Calculated properties

BeIrKH6 in P312, no. 149; DFT-r2SCAN; energy above hull: 40 meV/atom; cohesive energy: 3.15 eV/atom; density: 4.33 g/cm³; formation energy with spin-orbit coupling: -0.286 eV/atom
HgTl2SiSe4 in I-42m, no. 121, positive charge carriers (holes); r2SCAN+SOC (remark: The undoped crystal's own electrons and holes change the coefficient by 10 μV/K or more up to 10¹⁸ per cm³ at 900 K, and the second set's often at heavier doping and lower temperature too. Those values hang on the gap, and on giving electrons and holes the same relaxation time. r2SCAN usually makes a gap too narrow. HSE06 gives these bands a gap of 1.10 eV); Seebeck coefficient at 900 K (doping 1e+18 per cm³): 421 μV/K; Seebeck coefficient at 900 K (doping 1e+19 per cm³): 441 μV/K; Seebeck coefficient at 900 K (doping 1e+20 per cm³): 252 μV/K; Seebeck coefficient at 900 K (doping 1e+21 per cm³): 108 μV/K
Sr2Sb in I4/mmm, no. 139; r2SCAN+rVV10; bulk modulus: 31 GPa
ordered AlSb0.75As0.25 in R-3m, no. 166; DFT-PBEsol (remark: without LO-TO splitting); top optical phonon: 278 cm-1
MgAg2GeS4 in I-4, no. 82, conduction electrons; r2SCAN+SOC; highest power factor over relaxation time (with a coefficient of at least 100 microvolt per K, 300 K): 1.9 ×10¹⁰ W/(m K² s); highest power factor over relaxation time (with a coefficient of at least 100 microvolt per K, 600 K): 5.1 ×10¹⁰ W/(m K² s); highest power factor over relaxation time (with a coefficient of at least 100 microvolt per K, 900 K): 13 ×10¹⁰ W/(m K² s)
AlGa2BP4 in R3m, no. 160, under biaxial strain of -2.25% in the (11-20) plane, other dimensions fixed; DFT-r2SCAN; mean distance to the nearest neighbour: 2.175 Å; shortest distance from Ga to its first shell of neighbours: 2.270 Å; longest distance from Ga to its first shell of neighbours: 2.303 Å
MoCuO3F2 in P2_1/m, no. 11; DFT-r2SCAN; elastic constant (C44): 80.4 GPa; elastic constant (C55): 42.6 GPa; elastic constant (C66): 40.5 GPa; elastic constant (C15): -13.0 GPa; elastic constant (C25): -1.8 GPa; elastic constant (C35): -36.5 GPa
Sr6ZnIn in Cmmm; DFT-PBEsol; volume: 40.9 Å³/atom
AuIn7 in Fm-3m; DFT-r2SCAN; bulk modulus: 47 GPa
PtTa2Te6 in C2/m, no. 12; r2SCAN+rVV10; volume: 27.5 Å³/atom
V4GeSiC2 in P-6m2; DFT-r2SCAN; interband ε2 (3 eV): 14; interband ε2 (5 eV): 16
Ga2SrH2 in P-3m1, no. 164; optB88-vdW; volume: 15.8 Å³/atom; vs lab value: volume 15.71 Å³/atom (diffraction)
RhAc2K2O7 in R-3c, no. 167; DFT-r2SCAN; electrons per atom (filled shells, Ac 5f): 0.4; band centre from the valence band top (filled shells, Ac 5f): -1.85 eV; electrons per atom (filled shells, O 2p): 4.8; band centre from the valence band top (filled shells, O 2p): -1.95 eV
Cu2TbLiP2 in C2/m, no. 12, Li-site Mg (Mg_Li), substitution level 1/4; PET-OMat-S (machine-learned potential); substitution energy: 0.67 eV
NaUO2(BO3) in Pbcm; DFT-r2SCAN; density: 5.49 g/cm³; vs lab value: density 5.5 g/cm³ (orthorhombic, X-ray)
Pa3BiS8 in R-3m, no. 166; DFT-HSE06; sizes of the largest moments within atomic spheres (Pa): 0.91 μB